DFT results

## zinc-blende BeSe (space group F-43m), +2.4% biaxial strain in the (111) plane
CAM-B3LYP results
remark: without LO-TO splitting
highest Γ-point phonon frequency: 503 cm⁻¹
lab value: BeSe (F-43m): highest zone-centre phonon = 501 cm⁻¹ (film, Raman scattering)

## RuPtO4 (space group Cmmm), +1.2% biaxial strain in the (001) plane
PBEsol results
remark: without LO-TO splitting
highest Γ-point phonon frequency: 696 cm⁻¹

## NiO2 (space group P63mc)
r2SCAN+U+rVV10 results
remark: without LO-TO splitting
highest Γ-point phonon frequency: 703 cm⁻¹

## Cs2H4TeO6 (space group C2/c)
r2SCAN+rVV10 results
remark: has imaginary modes; without LO-TO splitting
highest Γ-point phonon frequency: 3225 cm⁻¹

## WAlO4 (space group Cmmm)
HSE06 results
remark: without LO-TO splitting
highest Γ-point phonon frequency: 904 cm⁻¹

## Li4Si2S5O (space group Cm)
PBEsol results
remark: without LO-TO splitting
highest Γ-point phonon frequency: 606 cm⁻¹

## SrLaRu2Ge2 (space group P4mm)
HSE06 results
remark: without LO-TO splitting
highest Γ-point phonon frequency: 262 cm⁻¹

## KRbS (space group P42/mmc)
PBEsol results
remark: without LO-TO splitting
highest Γ-point phonon frequency: 183 cm⁻¹

## PtGaTaO6 (space group P42nm)
r2SCAN results
remark: without LO-TO splitting
highest Γ-point phonon frequency: 832 cm⁻¹

## SrCr4Se8 (space group R-3m)
r2SCAN+rVV10 results
remark: without LO-TO splitting
highest Γ-point phonon frequency: 270 cm⁻¹

## Na2MgSnTe4 (space group P2/m)
PBEsol results
remark: without LO-TO splitting
highest Γ-point phonon frequency: 221 cm⁻¹

## C6H4Br2O2Se (space group Pc), at 1.5 gigapascals
r2SCAN+D3(BJ) results
remark: without LO-TO splitting
highest Γ-point phonon frequency: 3162 cm⁻¹

## Ca3P3N7 (space group P2/c)
r2SCAN results
remark: without LO-TO splitting
highest Γ-point phonon frequency: 1154 cm⁻¹

## K2AgAsSeS3 (space group Cm)
MACE-MPA-0 (machine-learned potential) results
remark: without LO-TO splitting
highest Γ-point phonon frequency: 358 cm⁻¹

## Cs2CoSiO4 (space group Cmc21)
r2SCAN+U results
remark: without LO-TO splitting
highest Γ-point phonon frequency: 967 cm⁻¹

## InGa4Sb5 (space group R3m), +1.2% biaxial strain in the (0001) plane
PBEsol results
remark: without LO-TO splitting
highest Γ-point phonon frequency: 211 cm⁻¹

## ZrTiNi2Ge4 (space group P4mm)
r2SCAN results
remark: without LO-TO splitting
highest Γ-point phonon frequency: 272 cm⁻¹

## VAgGa (space group P4/nmm)
PBEsol results
remark: without LO-TO splitting
highest Γ-point phonon frequency: 318 cm⁻¹

## SrCaZr2O6 (space group Imm2)
HSE06 results
remark: without LO-TO splitting
highest Γ-point phonon frequency: 803 cm⁻¹

## PtAu4 (space group I4/m), biaxial ε∥ = +1.5%, (100) plane
PBEsol results
remark: without LO-TO splitting
highest Γ-point phonon frequency: 144 cm⁻¹

## LaY7O12 (space group I212121)
r2SCAN results
remark: without LO-TO splitting
highest Γ-point phonon frequency: 585 cm⁻¹

## Ba2GaSi3 (space group Pmm2)
PET-OMAD-S (machine-learned potential) results
remark: without LO-TO splitting
highest Γ-point phonon frequency: 406 cm⁻¹

## NbRh (space group Pm-3m)
PBEsol results
remark: without LO-TO splitting
highest Γ-point phonon frequency: 68 cm⁻¹

## Si5C (space group P3m1), biaxial ε∥ = -1.6%, (0001) plane
HSE06 results
remark: without LO-TO splitting
highest Γ-point phonon frequency: 758 cm⁻¹

## CuHg2GaS4 (space group I-4)
r2SCAN results
remark: without LO-TO splitting
highest Γ-point phonon frequency: 339 cm⁻¹

## In2SnPb (space group I-4m2), uniaxial [010] strain of -2%
r2SCAN results
remark: without LO-TO splitting
highest Γ-point phonon frequency: 98 cm⁻¹

## LuGa4AlP6 (space group P3m1)
HISS results
remark: without LO-TO splitting
highest Γ-point phonon frequency: 471 cm⁻¹

## hcp Ar (space group P63/mmc)
r2SCAN+D3(BJ) results
remark: without LO-TO splitting
highest Γ-point phonon frequency: 69 cm⁻¹

## TaNi2In (space group Fm-3m)
PBEsol results
remark: without LO-TO splitting
highest Γ-point phonon frequency: 198 cm⁻¹

## ZnPt2In (space group Pmm2), biaxial ε∥ = +0.5%, (010) plane
PBEsol results
remark: without LO-TO splitting
highest Γ-point phonon frequency: 197 cm⁻¹

## TaNi (space group P4/nmm), biaxial ε∥ = -0.75%, (001) plane
PET-MAD-S 1.6 (machine-learned potential) results
remark: without LO-TO splitting
highest Γ-point phonon frequency: 232 cm⁻¹

## L12 Ni3Si, shear strain of +2.25% between the [110] and [001] directions
PBEsol results
remark: without LO-TO splitting
highest Γ-point phonon frequency: 342 cm⁻¹